Simulation summary

| compound | symmetry | case | theory | remark | result | observed |
|---|---|---|---|---|---|---|
| LiBa3US6 | R-3c | - | r2SCAN+rVV10 | - | energy above hull (E_hull) 0.0 meV atom⁻¹; cohesive energy Ec 5.12 eV/atom; density ρ 4.72 g/cm^3; DFT+SOC formation energy -2.146 eV/atom | - |
| Mg3Se2S | Cc | - | r2SCAN+rVV10 and r2SCAN | - | ν of the strongest IR band 278 1/cm; intensity of the strongest IR band 300 km/mol; total integrated IR intensity 1908 km/mol; frequency of the highest polar LO mode 388 1/cm | - |
| silver indium telluride (AgInTe2) | P-4m2 | temp. 300 K | r2SCAN+rVV10 | - | κL,a 1.9 W/mK; lattice thermal conductivity κl in the b direction 1.9 W/mK; lattice thermal conductivity along [001] 1.4 W/mK | AgInTe2 (chalcopyrite, I-42d): thermal conductivity = 0.015 W/(cm K), thermal conductivity = 0.8 W/(m K) (polycrystal, total thermal conductivity) |
| amorphous Hf0.71Al0.16Ta0.08Zr0.05Ox | - | - | r2SCAN+rVV10 | a learned potential made the glass; this method failed its lab check; its conductivities tend to be low | Allen–Feldman κ at 100 K 0.394 W/mK; Allen–Feldman κ at 150 K 0.552 W/mK; Allen–Feldman κ at 200 K 0.677 W/mK; Allen–Feldman κ at 250 K 0.771 W/mK; Allen–Feldman κ at 400 K 0.927 W/mK; Allen–Feldman κ at 500 K 0.976 W/mK | - |
| InB5P6 | R3 | - | SCAN | - | ΔEf -0.21 eV/atom | - |
| Cs2LiLa(BO3)2 | Pbcm | temp. 300 K | r²SCAN | - | cubic anharmonicity of the forces at classical thermal amplitudes as a percentage of the harmonic term 16 | - |
| Ga2AsN | P-4m2 | - | r²SCAN | - | cell volume per atom 16.5 Å³ per atom | - |
| bismuth niobate (BiNbO4) | P-1 | (011) surface, terminated by O over O, O and Nb | r²SCAN | - | surface formation energy 0.90 J/m2 | - |
| ordered Mg0.5Cd0.25Zn0.25O | I-42m | electrons | HSE06+SOC | - | 600 K Seebeck coefficient when doped to 1e+18 carriers per cubic centimeter -430 uV/K; 600 K Seebeck coefficient when doped to 1e+19 carriers per cubic centimeter -238 uV/K; 600 K Seebeck coefficient when doped to 1e+20 carriers per cubic centimeter -84 uV/K | - |
| ilmenite-type magnesium metastannate | - | O interstitial (O_i) | r2SCAN with HSE06 band edges | - | number of unpaired electrons (q = +2) 2; number of unpaired electrons (q = +1) 1; number of unpaired electrons (q = 0) 0.00; number of unpaired electrons (q = -2) 0.00 | - |
| cubic double perovskite barium magnesium rhenium oxide | - | - | GGA-PBEsol | - | net magnetic moment μ 0.06 μB/atom | saturation moment per atom = 0.0307 μB (2 K, magnetometry at 7 T along the easy [110] axis) |
| Fr2KInF6 | Fm-3m | - | r²SCAN | - | r2SCAN gap without SOC 6.34 eV | - |
| BiScO4 | Cmmm | interstitial O | HSE06 | - | (+1/0) CTL above the VBM 0.87 eV; donor ionization energy (+1/0) 0.88 eV | - |
| cadmium metaarsenate (CdAs2O6) | P-31m | temp. 600 K | r²SCAN | - | median MFP of heat-carrying phonons 9.2 nm; median speed of heat-carrying phonons 3.1 km s⁻¹; median relaxation time of heat-carrying phonons 3.6 ps | - |
| BaAg4La | F-43m | - | GGA-PBEsol | without LO-TO splitting | highest optical phonon frequency at Γ 156 1/cm | - |
| monoclinic LaTaO4 | P21/c | - | r2SCANh | - | net magnetic moment μ 0.00 μB/atom | - |